Computed values

Calculations on electrons in the conduction band of BiInTe (Pnma, #62) with HSE06 + SOC yield a (S²σ/τ)_max at T = 300 K of 7.5 ×10¹⁰ W/(m K² s), a (S²σ/τ)_max at T = 600 K of 23 ×10¹⁰ W/(m K² s) and a (S²σ/τ)_max at T = 900 K of 42 ×10¹⁰ W/(m K² s).
Calculations on holes in the valence band of Sr2SnSeS3 (Ama2, #40) with HSE06 + SOC yield a Seebeck coefficient at 300 K and a carrier concentration of 1e+18 cm⁻³ of 582 μV/K, a Seebeck coefficient at 300 K and a carrier concentration of 1e+19 cm⁻³ of 385 μV/K, a Seebeck coefficient at 300 K and a carrier concentration of 1e+20 cm⁻³ of 197 μV/K and a Seebeck coefficient at 300 K and a carrier concentration of 1e+21 cm⁻³ of 65 μV/K.
Calculations on Li2SiS3 (Cc, #9) with SevenNet-l3i5 (machine-learned potential) yield a modulus of rigidity (Hill average) of 15.34 GPa, a Hill Young's modulus E_H of 39.34 GPa, a highest Gamma-point phonon wavenumber of the calculated cell of 564.7 cm-1, a Poisson's ratio (Hill) of 0.282, a polycrystalline longitudinal sound velocity of 5.136 km/s and a S-wave velocity of the polycrystalline material of 2.828 km/s.
With r²SCAN, we obtain for the (101) face of Hf5MoRu4 (P4/mmm, #123) (9.5 Å thick) a mean nearest-neighbour distance of 2.670 Å, a film thickness (nucleus to nucleus) of 8.628 Å and a shortest interatomic distance d_min of 2.563 Å.
Calculations on PtSnS (Pca21, #29) with r²SCAN yield an average electron effective mass of 0.24 mₑ.
With r²SCAN, we obtain for SrIrCuSi2 (I-4m2, #119) a λ at the reflectance dip of 510 nm and a minimum reflectance of the dip of 30 %.
With r2SCAN + SOC, we obtain for holes in TlC4O2F2 (P-1) a Seebeck coefficient at 900 K and a carrier concentration of 1e+18 cm⁻³ of 824 μV/K, a Seebeck coefficient at 900 K and a carrier concentration of 1e+19 cm⁻³ of 626 μV/K, a Seebeck coefficient at 900 K and a carrier concentration of 1e+20 cm⁻³ of 427 μV/K and a Seebeck coefficient at 900 K and a carrier concentration of 1e+21 cm⁻³ of 231 μV/K.
When FeTiO3 (R-3) is measured, the bulk modulus is 170 GPa (ilmenite). Calculations on ilmenite FeTiO3 (R-3, #148) with HSE06+D3 (remark: D3 may have made this false; near a switch in D3) yield an incompressibility of 197 GPa.
Calculations on MgRh3Al2 (P-3m1, #164) with r²SCAN yield a Fermi-level density of states of 0.21 per eV per atom.
With r²SCAN, we obtain for Nb2Rh2Pd (C2/m, #12) an electric field gradient V_zz at Nb of 1.47 ×10²¹ V/m², a Nb quadrupolar asymmetry parameter η_Q of 0.03, an absolute value of eQV_zz/h at the niobium nucleus of 11.4 MHz, a highest NQR transition frequency for Nb of 1.90 MHz, an electric field gradient V_zz at Rh of -1.50 ×10²¹ V/m² and a Rh quadrupolar asymmetry parameter η_Q of 0.75.
With r2SCAN shifted to the HSE06 gap, we obtain for PmDyV2O8 (I-4m2) a refractive index at 589 nm (E ⊥ c) of 2.01 and a c-axis refractive index at 589 nm of 2.19.
With CHGNet 0.3.0 (machine-learned potential), we obtain for FeB (Cmcm, #63) (uniaxial strain ε = +0.5% along [010]) a strain energy of 0.101 meV per atom and an applied uniaxial stress (σ > 0 for tension) of 0.739 GPa.
With r2SCAN + SOC, we obtain for electrons in the conduction band of Ba3SrN2F2 (Cm, #8) a (S²σ/τ)_max at T = 300 K of 11 ×10¹⁰ W/(m K² s), a (S²σ/τ)_max at T = 600 K of 29 ×10¹⁰ W/(m K² s) and a (S²σ/τ)_max at T = 900 K of 48 ×10¹⁰ W/(m K² s).
With r²SCAN, we obtain for WMoBeB (Amm2) an unscreened free-carrier plasma energy ħω_p of 5.71 eV, a minimum unscreened plasma energy over polarizations of 4.90 eV, a fraction of incident sunlight absorbed by an opaque specimen of 42 %, a daylight transmittance of a 10 nm film of 25 %, a hyperbolic bandwidth of 0.00 eV and a mean ε2 over 800–2500 nm (interband only, no Drude term) of 31.
Calculations on Au5Zn4Al (P4/mmm, #123) with r²SCAN yield an enthalpy of formation of -0.24 eV/atom.
Calculations on the interface of Al0.75Ga0.25As0.4375P0.5625 with In0.0625Al0.9375As (substrate: GaAs(001)) with HSE06 + SOC yield a barrier height for electrons going from Al0.75Ga0.25As0.4375P0.5625 to In0.0625Al0.9375As of 0.157 eV, a barrier height for holes going from Al0.75Ga0.25As0.4375P0.5625 to In0.0625Al0.9375As of -0.114 eV, a calculated band gap of Al0.75Ga0.25As0.4375P0.5625 of 1.881 eV and a calculated band gap of In0.0625Al0.9375As of 1.923 eV.
Calculations on Ag4CdSi2S7 (Cc) with an optimally tuned hybrid (PBE-based) yield an optimally tuned short-range exact-exchange fraction of 30.6 % and a Wannier function spread (tuning orbital) of 2.11 Å².
With r²SCAN, we obtain for SrIrSn (C2/m, #12) a reflectivity for light of wavelength 450 nm of 42 %, a reflectivity for light of wavelength 550 nm of 48 %, a reflectivity for light of wavelength 633 nm of 51 % and a reflectivity for light of wavelength 650 nm of 50 %.
Calculations on KMn8O16 (P-1, #2) with r2SCAN+U yield an atomic volume of 11.1 A^3/atom.
With r²SCAN, we obtain for ScPd2In4 (P4/mmm, #123) an average QTAIM charge of Sc of 1.43 e, an average QTAIM charge of Pd of -0.97 e and an average QTAIM charge of In of 0.13 e.
With r²SCAN, we obtain for Zr2ZnGa3 (Fmmm) an electric field gradient V_zz at Zn of 2.94 ×10²¹ V/m², a Zn quadrupolar asymmetry parameter η_Q of 0.02, an absolute value of eQV_zz/h at the zinc nucleus of 8.69 MHz and a highest NQR transition frequency for Zn of 2.61 MHz.
With r²SCAN, we obtain for Sc5Si2Bi (I4/mcm, #140) a Fermi-level density of states g(E_F) in the presence of SOC of 0.74 per eV per atom.
Calculations on BaZn2(BO3)2 (P-1, #2) with r2SCAN shifted to the HSE06 gap yield a n_∞ of 1.68, an ion-clamped dielectric constant of 2.81, a refractive index n (λ = 589 nm) of 1.70, a birefringence in the long-wavelength limit of 0.076, a 589 nm birefringence of 0.080 and a V-number of 56.
Calculations on MoP (P-6m2) with r²SCAN yield an enthalpy of formation of -0.70 eV/atom.
Calculations on TiCoIr2 (P4/mmm, #123) with r²SCAN yield a Fermi-level density of states g(E_F) in the presence of SOC of 0.73 per eV per atom and a cohesive energy including spin-orbit coupling of 6.12 eV/atom.
With PET-MAD-S 1.6 (machine-learned potential), we obtain for Al4NP2As (P-4m2, #115) a lowest zone-center optical phonon frequency (negative if imaginary) of 101.8 cm-1.
With r²SCAN, we obtain for B-Nb2O5 (C2/c, #15) a niobium phonon band centre of 249 cm-1 and an oxygen phonon band centre of 438 cm-1.
As measured, In0.25Ga0.75N (alloy, P63mc) has a thermal conductivity of 2.8 W/(m K) (film, 608 nm, 295 K, time-domain thermoreflectance). With r²SCAN, we obtain for InGa3N4 (P63mc, #186) (temperature: 300) a r2SCAN-BTE phonon thermal conductivity at 300 K, maximised over all directions of 88.00 W/(m·K), a lattice contribution to the thermal conductivity at 300 K (directional average, single isotope per element, r2SCAN + BTE) of 86.49 W/(m·K), a 4ph scattering rate Γ_4ph normalised by the total rate for heat-carrying modes at 300 K (BTE with r2SCAN force constants) of 4.3 %, a r2SCAN BTE mean free path Λ_50 at 50% thermal conductivity accumulation at 300 K of 367.2 nm, a lattice thermal conductivity along the a axis at 300 K from the Boltzmann transport equation with r2SCAN of 74.61 W/(m·K) and a phonon thermal conductivity along b at 300 K from r²SCAN Boltzmann transport calculations of 74.61 W/(m·K).
Calculations on CdHOBr (P63mc, #186) with HSE06 yield a lowest zone-center optical phonon frequency (negative if imaginary) of 21.30 cm-1.
With r2SCAN shifted to the HSE06 gap, we obtain for Ca2AuN (R-3m, #166) a n_∞ of 3.15, an ion-clamped dielectric constant of 9.92, a refractive index n (λ = 589 nm) of 4.08, a birefringence in the long-wavelength limit of 0.200, a 589 nm birefringence of 0.456 and a photon energy at which the direct absorption coefficient reaches 1 μm⁻¹ of 1.47 eV.
With r²SCAN, we obtain for the (0001) face of BeWN2 (P63mc, #186) (remark: may be polar) a surface energy σ of 2.68 J m⁻².
With r²SCAN, we obtain for the (001) surface of MgCoNi (Imma) a work function of 4.01 eV.